First-principles data

Task: estimate the PBEsol result for a Sb_Sn center in a sheet of InSnTe (substitution level 1/8).
Answer: work function 4.14 eV

Task: estimate the HSE06 result for electrons in NaSmSe2 (R-3m).
Answer: Seebeck coefficient at 900 K and a carrier concentration of 1e+18 cm⁻³ -662 μV K⁻¹, Seebeck coefficient at 900 K and a carrier concentration of 1e+19 cm⁻³ -464 μV K⁻¹, Seebeck coefficient at 900 K and a carrier concentration of 1e+20 cm⁻³ -270 μV K⁻¹ and Seebeck coefficient at 900 K and a carrier concentration of 1e+21 cm⁻³ -107 μV K⁻¹

Q: What does HSE06 give for MnZr2TaO8 (C2/m, no. 12)?
A: The calculated direct band gap is 2.97 eV and the calculated E_gap with SO coupling is 2.69 eV.

Q: What does vdW-DF2 give for As2Se3 (P-3m1)?
A: The volume per atom is 27.1 Å³/atom.
In the lab, As2Se3 (P21/c) shows a volume of 25.93 Å³/atom (diffraction).

Task: estimate the r2SCAN with HSE06 band edges result for a S_Zn center in zinc blende ZnS (F-43m, no. 216).
Answer: ZPL position for hole capture by a center of charge -1 1.98 eV, relaxation energy for hole capture in charge state -1 1.07 eV, average phonon energy for hole capture in charge state -1 11 meV, lower bound to the Huang-Rhys S factor for hole capture at a centre in charge state -1 100.7, classical hole capture barrier from the configuration coordinate diagram (initial charge -1) 0.20 eV and emission peak energy for radiative hole capture in charge state -1 0.92 eV

Q: What does DD-r2SCANH with spin-orbit coupling give for stannite-type CuZn2InS4?
A: The calculated energy gap is 2.25 eV.

Task: estimate the r2SCAN result for AgInSb (P4/nmm, no. 129).
Answer: E_form 0.07 eV/atom

Task: estimate the r2SCAN result for Ni2Rh (I4/mmm, no. 139).
Answer: magnetic polarization (J = μ_0M) from r2SCAN 0.85 T, self-consistent r2SCAN anisotropy field 7.6 T, upper bound on the magnetic energy product calculated self-consistently with r²SCAN 143 kJ/m³ and self-consistent magnetic hardness factor κ at the r2SCAN level 2.12

Q: What does HSE06 give for a Ba3Al2S6(1 1 -1) slab (C2/c, no. 15) (BaS termination above S, from the bulk band edges)?
A: The surface ionization energy is 5.53 eV.

Task: estimate the r2SCAN+rVV10 result for Mn2GeSe4 (I-42m, no. 121) (at a temperature of 300 K).
Answer: third- to second-order force ratio F3/F2 in percent at classical thermal displacements 20, four-phonon share of heat-carrying phonon scattering in per cent 16 and Wigner coherence term as a percentage of total κL 2

Task: estimate the r2SCAN result for Y4PAsBiSb (P2/m, no. 10).
Answer: lowest optical phonon frequency at Γ (imaginary shown as negative) 73.23 cm^-1

Task: estimate the r2SCAN result for a ThAu2(10-10) slab (P6/mmm, no. 191) (a half-occupied layer of Au termination above Au).
Answer: work function 4.38 eV